Simulation summary

SCAN run on ScGeSbSe₄ (space group No. 160), biaxial ε_∥ = -0.8%, (0001) plane finished: computed energy band gap = 0.25 eV
DFT-HSE06 run on InGa₂AlSb₄ (space group No. 38) finished: computed energy band gap = 0.74 eV
DFT-HSE06 run on Cs3Pu4Br12 (space group Immm) finished: computed energy band gap = 0.00 eV
DFT-HSE06 run on Al₂GaB₆ (space group No. 166) finished: computed energy band gap = 0.00 eV
r2SCAN+rVV10 run on C₅H₈FNO₂ (space group No. 19) finished: computed energy band gap = 5.60 eV
DFT-HSE06 run on indium titanate (In₂TiO₅) (space group No. 62) finished: computed energy band gap = 3.69 eV
HSE06+D3(BJ) run on ZrTe₂S (space group No. 11), using the TiTe₂S cell parameters finished: computed energy band gap = 0.00 eV
DFT-HSE06 run on yttrium scandium gallium garnet (YSGG) finished: computed energy band gap = 5.51 eV
DFT-HSE06 run on Sc4GeS3, (100) film, about 8 Å thick, with In for the outermost Sc finished: computed energy band gap = 0.00 eV
DFT-r2SCAN run on pyrite-type iridium ditelluride finished: computed energy band gap = 0.00 eV [measured: IrTe2 (C2/m): band gap 0 eV (a metal, no gap)]
DFT-r2SCAN run on Mg₆Ag₅Tl (space group No. 123) finished: computed energy band gap = 0.00 eV
DFT-HSE06 run on MgVP₂O₇ (space group No. 2) finished: computed energy band gap = 4.27 eV
DFT-HSE06 run on strontium nitride (Sr₃N₂) (space group No. 12), -3% uniaxial strain parallel to [100] finished: computed energy band gap = 1.64 eV
an optimally tuned hybrid with spin-orbit coupling run on RuMo2Se4 (space group P-1) finished: computed energy band gap = 0.73 eV [measured: RuMo2Se4 (Chevrel phase, R-3): band gap 1.3 eV]
DFT-PBEsol run on ScGaAl2N4 (space group Pm), Pm order with 62% unlike pairs finished: computed energy band gap = 2.99 eV
DFT-HSE06 run on Y₂Ag (space group No. 189) finished: computed energy band gap = 0.00 eV
DFT-HSE06 run on MgCrSi₂O₆ (space group No. 61) finished: computed energy band gap = 3.84 eV
G0W0 with spin-orbit coupling run on Pb₂Si₂O₇ (space group No. 5) finished: computed energy band gap = 2.80 eV
DFT-r2SCAN run on CuAg₅Zn₂ (space group No. 38) finished: computed energy band gap = 0.00 eV
DFT-HSE06 run on Cs₂SnAsH (space group No. 11) finished: computed energy band gap = 1.16 eV
DFT-HSE06 run on Nb1.5Mo0.5O5 (space group C2/c), random alloy finished: computed energy band gap = 1.09 eV
DFT-HSE06 run on Na2PdS8O26 (space group P21/c) finished: computed energy band gap = 3.92 eV
DFT-r2SCAN run on HfMo₅ (space group No. 65) finished: computed energy band gap = 0.00 eV
DFT-HSE06 run on cesium dihydrogen phosphate (CsH₂PO₄) (space group No. 11) finished: computed energy band gap = 7.09 eV